Simulation summary

compound & space group & case & functional & remark & result & experiment \\
\hline
La$_2$Rh$_3$PtGa$_4$ & P$\bar{4}$m2 & - & DFT-r2SCAN & - & unscreened free-carrier plasma energy ħω_p 4.06 eV; lowest bare plasma energy over all polarisations 3.09 eV; lowest plasmon energy ħω_pl 13.09 eV; solar absorptivity of the opaque material 39 %; light transmittance τ$_v$ of a 10 nm layer 25 %; spectral extent of optical hyperbolicity 0.00 eV & - \\
LiCoPaO$_4$ & Imma & - & DFT-HSE06 & - & largest unsigned sphere-projected magnetic moment among cobalt sites 2.62 μB & - \\
TiTe2 & P63mc & - & r²SCAN+rVV10 & - & modulus of elasticity in shear 16.5 GPa; elastic modulus 41.7 GPa; negative ratio of transverse to axial strain 0.26; density 6.03 g/cm³; hydrostatic bulk modulus 26.6 GPa; Ranganathan–Ostoja-Starzewski anisotropy index 1.8 & TiTe2 (1T, CdI2-type trigonal, P-3m1): bulk modulus 28.6 GPa (powder, high-pressure synchrotron XRD); TiTe2 (CdI2 type, P-3m1): density 6.26 g/cm³ (X-ray diffraction) \\
K$_2$Na$_3$P$_3$O$_{10}$ & C2/c & - & DFT-r2SCAN & - & ∂E$_g$/∂p 74.5 meV/GPa; calculated V(dE_g/dV) -3.15 eV; calculated hydrostatic deformation potential of the lowest direct gap (dE/d ln V) -3.15 eV; hydrostatic bulk modulus 42.3 GPa & - \\
Al$_3$VO$_7$ & R3m & - & DFT-r2SCAN & - & calculated direct band gap 3.68 eV & - \\
Y$_2$Cu$_6$Ga & P$\bar{3}$m1 & - & DFT-r2SCAN & - & unscreened free-carrier plasma energy ħω_p 4.34 eV; lowest bare plasma energy over all polarisations 4.15 eV; lowest plasmon energy ħω_pl 13.56 eV; plasmonic quality factor −ε$_1$/ε$_2$ at 633 nm 1.0; solar absorptivity of the opaque material 31 %; light transmittance τ$_v$ of a 10 nm layer 32 % & - \\
Ti$_4$CuGaC$_2$ & P$\bar{6}$m2 & - & DFT-r2SCAN & - & real part of the dielectric constant at a wavelength of 633 nm 5.3; imaginary part of the dielectric function at 633 nm 14 & - \\
Cu$_2$ZrIn & P6$_3$/mmc & - & DFT-r2SCAN & - & imaginary part of the interband dielectric function at 0.5 eV 18; imaginary part of the interband dielectric function at 0.75 eV 18; imaginary part of the interband dielectric function at 1 eV 19; imaginary part of the interband dielectric function at 1.25 eV 21; imaginary part of the interband dielectric function at 1.5 eV 19; imaginary part of the interband dielectric function at 2 eV 28 & - \\
YbCo$_2$Ge$_2$ & I4/mmm & - & DFT-r2SCAN & - & formation energy per atom -0.47 eV atom⁻¹ & - \\
monolayer BiOCl on IrO2(110) & - & - & r²SCAN+rVV10 & the sheet didn't stay whole & work of adhesion W$_{adh}$ for rigid separation 0.838 J m⁻²; interlayer distance 1.722 angstrom; WF of the contact 5.983 eV; E$_{vac}$(with sheet) − E$_{vac}$(without sheet) -1.037 eV & - \\
ordered In$_2$Se$_{0.5}$S$_{2.5}$ & Pmmn & - & HSE06 + spin-orbit coupling & - & S$_a$ (undoped, 900 K) -707 uV/K; undoped thermopower at 900 K with ∇T along b -445 uV/K; undoped c-axis Seebeck coefficient at 900 K -583 uV/K & - \\
Mg$_2$ZnIn & Pmmm & - & DFT-r2SCAN & - & Zn 3d projected DOS at the Fermi level (states/eV per Zn atom) 0.007; In 5s projected DOS at the Fermi level (states/eV per In atom) 0.092; In 5p projected DOS at the Fermi level (states/eV per In atom) 0.47 & - \\
GaAl(PO$_4$)$_2$ & C2 & - & DFT-r2SCAN & - & calculated band gap 5.75 eV & - \\
Sr12Zn2Co6O25 & C2/m & - & r²SCAN+U & - & conduction-band effective mass along b 1.8 m_e; electron effective mass along a 1.8 m_e & - \\
PbMnTeO6 & P312 & - & r²SCAN+U shifted to the HSE06 gap & - & refractive index n (λ → ∞) 2.21; ion-clamped dielectric constant 4.91; n at 589 nm 2.33; static electronic birefringence 0.058; optical birefringence at 589 nm 0.061; Abbe no. 12 & - \\
ThOS & P4/nmm & - & DFT-HSE06 & - & calculated direct band gap 2.05 eV; calculated electronic band gap E$_g$ with SOC included 1.91 eV; calculated smallest same-k valence-to-conduction gap with SOC 1.91 eV & optical gap 2.22 eV (at an unstated temperature, by optical absorption, on a single crystal) \\
C11H9N3O4 & P21/m & - & r²SCAN+rVV10 & - & electron effective mass 5.80 m_e & - \\
LaCuGa$_2$Si & Imm2 & - & DFT-r2SCAN & - & number of 4s electrons per gallium atom in filled states 1.0; DOS-weighted average of E − E$_F$ over occupied Ga 4s states -7.47 eV; number of 4p electrons per gallium atom in filled states 2.2; DOS-weighted average of E − E$_F$ over occupied Ga 4p states -3.82 eV; number of 3p electrons per silicon atom in filled states 2.9; DOS-weighted average of E − E$_F$ over occupied Si 3p states -3.73 eV & - \\
germanium monotelluride (GeTe) & P6$_3$mc & - & r²SCAN+rVV10 & - & net magnetization 0.00 μB/atom & - \\
Ta$_2$O$_3$(TeO$_3$)$_2$ & P2$_1$/c & Ta$_{Te}$ defect, atomic position 4e: 0.46, 0.06, 0.83 & r²SCAN with HSE06 band edges & - & E$_{ZPL}$ (hole capture, initial charge 0) 3.14 eV; E$_{rel}$ (h⁺ capture at q = 0) 1.64 eV; mean energy of the phonons coupled to hole capture by a centre of charge 0 47 meV; crossing-point barrier for nonradiative multiphonon hole capture by the center in charge state 0 0.34 eV; peak emission energy E$_{em}$ for hole capture at charge 0 (if radiative) 1.50 eV; emission FWHM at 300 K for hole capture in charge state 0 0.77 eV & - \\
LiMgPO4 & Pnma & - & DFT-r2SCAN & - & second-order elastic constant C$_{44}$ 53.5 GPa; second-order elastic constant C$_{55}$ 68.2 GPa; second-order elastic constant C$_{66}$ 67.5 GPa & - \\
ZnTe (110) [F$\bar{4}$3m]/CuInO$_2$ (01$\bar{1}$2) [R$\bar{3}$m] junction & - & - & r²SCAN+rVV10 & - & work of separation (WoS) 0.86 J m⁻²; shortest nearest-neighbour distance across the interface 2.04 angstrom; interface dipole (ID) 0.53 eV & - \\
Rb$_2$GeOSeS & C2/m & - & r²SCAN+rVV10 & - & energy above the convex hull 25 meV/atom; energy of cohesion 3.77 eV atom⁻¹; density 3.56 g/cm³ & - \\
C$_{10}$H$_{11}$NOS & P$\bar{1}$ & - & r²SCAN+rVV10 & - & energy above the convex hull 152 meV/atom; energy of cohesion 4.87 eV atom⁻¹; density 1.52 g/cm³ & - \\
ZrCo5NiSi6 & Cmm2 & - & LAK & doubtful: the run may have ended in a false, metastable or unconverged electronic or spin state & density of states within about 0.4 eV of the Fermi energy 0.580 states/eV per atom; spin polarization around the Fermi energy -19.77 %; highest spin moment of any atom 1.310 μB & - \\
ZnGa2Se4 & P-42m & Co on Zn's site & r²SCAN with HSE06 band edges & further charges may be stable & no-phonon line energy for electron trapping by the defect in charge state +1 1.89 eV; relaxation energy for electron capture in charge state +1 0.23 eV; mean energy of the phonons coupled to electron capture by a center of charge +1 23 meV; lower bound on the HR factor for electron capture at charge +1 10.1; classical barrier for nonradiative electron capture in the +1 charge state 2.98 eV; E$_{em}$ (radiative e⁻ capture, initial charge +1) 1.66 eV & - \\
SrYAgTe$_2$Se & Cmcm & n-type carriers & HSE06 + spin-orbit coupling & - & S (900 K, doping 1e+18 cm⁻³) -579 uV/K; S (900 K, doping 1e+19 cm⁻³) -383 uV/K; S (900 K, doping 1e+20 cm⁻³) -198 uV/K; S (900 K, doping 1e+21 cm⁻³) -67 uV/K & - \\
ScAg$_2$Zn$_{10}$ & Fmmm & - & DFT-r2SCAN & - & formation energy per atom -0.11 eV atom⁻¹ & - \\
La$_3$Rh$_7$P$_2$ & Cmmm & - & DFT-r2SCAN & - & second-order elastic constant C$_{11}$ 210 GPa; second-order elastic constant C$_{12}$ 127 GPa; second-order elastic constant C$_{13}$ 111 GPa; second-order elastic constant C$_{22}$ 206 GPa; second-order elastic constant C$_{23}$ 113 GPa; second-order elastic constant C$_{33}$ 200 GPa & - \\
Sc$_3$CdGa$_2$ & P4/mmm & - & DFT-PBEsol & - & lowest ω$_{opt}$(Γ) (< 0 if imaginary) 91.87 cm-1 & - \\
tin tetrahydride (SnH$_4$) & C2/c & at a pressure of 1 GPa & PET-OMat-S+D3(BJ) (machine-learned potential) & - & lowest ω$_{opt}$(Γ) (< 0 if imaginary) 32.57 cm-1 & - \\
La3Ag2In4 & C2/m & - & DFT-r2SCAN & - & worst-axis ρ$_{0λ}$ 40.9 ×10⁻¹⁶ Ω m²; transport spin polarization 31 % & - \\